Task: estimate the PBE+D3 result for CaF2 [Fm-3m].
Answer: calculated VBM–CBM gap 7.17 eV
In experiments on it, the band gap is 12.6 eV.

Task: estimate the r2SCAN+SOC result for TaTiC2 [P-6m2].
Answer: calculated VBM–CBM gap 0.00 eV

Task: estimate the DFT-PBEsol result for NaCuO [F-43m].
Answer: calculated VBM–CBM gap 0.00 eV

Task: estimate the r2SCAN+U result for MnReCl6 [R-3].
Answer: calculated VBM–CBM gap 1.42 eV

Q: What does DFT-r2SCAN give for Na4AgSn4 [I41/a]?
A: The calculated VBM–CBM gap is 0.00 eV.

Task: estimate the r2SCAN+rVV10 result for Li3Ag9Au4Te8 [R3].
Answer: calculated VBM–CBM gap 0.49 eV

Task: estimate the DFT-HSE06 result for Pb2SnClF5 [Cm].
Answer: calculated VBM–CBM gap 3.93 eV

Task: estimate the DFT-r2SCAN result for K2NaTaNb2O9 [Pm].
Answer: calculated VBM–CBM gap 2.48 eV

Task: estimate the HSE06@PBE result for BN [F-43m].
Answer: calculated VBM–CBM gap 5.86 eV
In experiments on it, the band gap is 6.4 eV (zincblende, 300 K, indirect).

Task: estimate the HSE06@PBE result for CdCl2 (cadmium chloride) [R-3m] (+2.4% uniaxial strain along [11-20]).
Answer: calculated VBM–CBM gap 4.65 eV
When unstrained CdCl2 (R-3m) is measured, the band gap is 6.4 eV (single crystal, near-normal-incidence reflectance).

Q: What does DFT-PBE give for TiCrRh2 [Fm-3m]?
A: The calculated VBM–CBM gap is 0.00 eV.

Q: What does rev-vdW-DF2 give for SrZn2N2 [P2/m] (+0.8% uniaxial strain along [100])?
A: The calculated VBM–CBM gap is 0.00 eV.
Measurements on unstrained SrZn2N2 (P-3m1) find a band gap of 1.6 eV (powder).

Task: estimate the DFT-HSE06 result for AgCuSe (copper silver selenide) [Cmcm].
Answer: calculated VBM–CBM gap 0.96 eV

Q: What does DFT-PBE give for AuCuAl [F-43m]?
A: The calculated VBM–CBM gap is 0.00 eV.

Q: What does DFT-r2SCAN give for β-Sn [I41/amd]?
A: The calculated VBM–CBM gap is 0.00 eV.
Experiment gives it a band gap of 0 eV (a metal, no gap).

Task: estimate the DFT-PBE result for bcc lithium (started as bcc).
Answer: calculated VBM–CBM gap 0.00 eV
In experiments on it, the band gap is 0 eV (bcc, a metal, no gap).

Q: What does DFT-PBE give for CaRhGeH [P4/nmm]?
A: The calculated VBM–CBM gap is 0.00 eV.

Task: estimate the r2SCAN+rVV10 result for Cd3Si13P12Cl10 [P-3].
Answer: calculated VBM–CBM gap 0.52 eV

Q: What does DFT-HSE06 give for CsKV2S6 [P1]?
A: The calculated VBM–CBM gap is 1.65 eV.

Q: What does DFT-r2SCAN give for Al3(BO3)2F3 [R32]?
A: The calculated VBM–CBM gap is 6.54 eV.

Task: estimate the DFT-HSE06 result for SrB2S4 [R-3].
Answer: calculated VBM–CBM gap 3.94 eV

Task: estimate the DFT-HSE06 result for MgAl3Te4I [P-3m1].
Answer: calculated VBM–CBM gap 1.17 eV

Q: What does DFT-PBE give for NaCl-type strontium oxide (-2% biaxial strain in the (001) plane)?
A: The calculated VBM–CBM gap is 3.30 eV.
In experiments on unstrained SrO (Fm-3m), the band gap is 5.8 eV.

Q: What does DFT-r2SCAN give for B2 TiOs [Pm-3m]?
A: The calculated VBM–CBM gap is 0.00 eV.
As measured, it has a band gap of 0 eV (B2, a metal, no gap).